DFT (r2SCAN) run on Ba7Ir6O19 in C2/m, monoclinic (remark: has imaginary modes; without LO-TO splitting) finished: highest zone-center phonon frequency = 685 cm⁻¹
r2SCAN+rVV10 run on K2PtI6 in P4/mnc, tetragonal (remark: has imaginary modes; without LO-TO splitting) finished: highest zone-center phonon frequency = 180 cm⁻¹ [expt.: K2PtI6 (P21/c): highest zone-centre phonon 184 cm⁻¹ (295 K, infrared absorption)]
PET-OMAD-S (machine-learned potential) run on Ga6AlAsSb6 in Imm2, orthorhombic, -0.5% uniaxial deformation along [100] (remark: without LO-TO splitting) finished: highest zone-center phonon frequency = 321 cm⁻¹
DFT (r2SCAN) run on kotulskite (PdTe) in P6_3/mmc, hexagonal, ε = -2.25% along [0001], all other strain components zero (remark: without LO-TO splitting) finished: highest zone-center phonon frequency = 190 cm⁻¹
DFT (r2SCAN) run on LaZn3P3 in P6_3/mmc, hexagonal (remark: has imaginary modes; without LO-TO splitting) finished: highest zone-center phonon frequency = 354 cm⁻¹
HSEsol run on AgSi2As3 in Cmc2_1, orthorhombic (remark: without LO-TO splitting) finished: highest zone-center phonon frequency = 423 cm⁻¹
PET-OMat-S+D3(BJ) (machine-learned potential) run on Cs2CoSeSF in Cm, monoclinic (remark: without LO-TO splitting) finished: highest zone-center phonon frequency = 312 cm⁻¹
DFT (PBEsol) run on MgTaCu4 in F-43m, cubic (remark: without LO-TO splitting) finished: highest zone-center phonon frequency = 351 cm⁻¹
DFT (r2SCAN) run on RbSm(CO3)2 in C2/c, monoclinic (remark: without LO-TO splitting) finished: highest zone-center phonon frequency = 1517 cm⁻¹
PET-OMat-S (machine-learned potential) run on La2NiZnO6 in C2/m, monoclinic (remark: without LO-TO splitting) finished: highest zone-center phonon frequency = 568 cm⁻¹
DFT (r2SCAN) run on CoNiAgIr in Pmm2, orthorhombic, -1% uniaxial deformation along [010] (remark: without LO-TO splitting) finished: highest zone-center phonon frequency = 252 cm⁻¹
r2SCAN+U run on Mg2VO3 in Immm, orthorhombic (remark: without LO-TO splitting) finished: highest zone-center phonon frequency = 536 cm⁻¹
DFT (r2SCAN) run on PbAg2Se2 in P-3m1, trigonal (remark: without LO-TO splitting) finished: highest zone-center phonon frequency = 162 cm⁻¹
Stillinger-Weber (force field) run on ordered Cd0.6Hg0.4S in R3m, rhombohedral (remark: without LO-TO splitting) finished: highest zone-center phonon frequency = 378 cm⁻¹
DFT (r2SCAN) run on La4Cu3Zn in P4/mmm, tetragonal, at 8 gigapascals (remark: without LO-TO splitting) finished: highest zone-center phonon frequency = 145 cm⁻¹
DFT (r2SCAN) run on BeHgS2 in Cm, +1.5% biaxial strain in the (001) plane (remark: without LO-TO splitting) finished: highest zone-center phonon frequency = 541 cm⁻¹
hybrid DFT (HSE06) run on BaLa in P-3m1, trigonal (remark: without LO-TO splitting) finished: highest zone-center phonon frequency = 103 cm⁻¹
DFT (PBEsol) run on LiAlSe2 in I4/mcm, tetragonal (remark: without LO-TO splitting) finished: highest zone-center phonon frequency = 403 cm⁻¹
DFT (r2SCAN) run on SiNCl in Pca2_1, orthorhombic (remark: without LO-TO splitting) finished: highest zone-center phonon frequency = 998 cm⁻¹
DFT (r2SCAN) run on Na3Gd(CO3)3 in Ama2, orthorhombic (remark: without LO-TO splitting) finished: highest zone-center phonon frequency = 1579 cm⁻¹
DFT (r2SCAN) run on SrMgS2O8 in R-3, rhombohedral, +3% biaxial strain parallel to (0001), zero out-of-plane strain (remark: without LO-TO splitting) finished: highest zone-center phonon frequency = 1164 cm⁻¹
SevenNet-l3i5 (machine-learned potential) run on MgNb2Pt9 in P4/mmm, tetragonal (remark: without LO-TO splitting) finished: highest zone-center phonon frequency = 276 cm⁻¹
r2SCAN+D3(BJ) run on C2H2BClF3N in P-1, triclinic, at 1 gigapascals (remark: without LO-TO splitting) finished: highest zone-center phonon frequency = 3162 cm⁻¹
MACE-MPA-0 (machine-learned potential) run on Fe4CoSi2 in R-3m, rhombohedral (remark: without LO-TO splitting) finished: highest zone-center phonon frequency = 290 cm⁻¹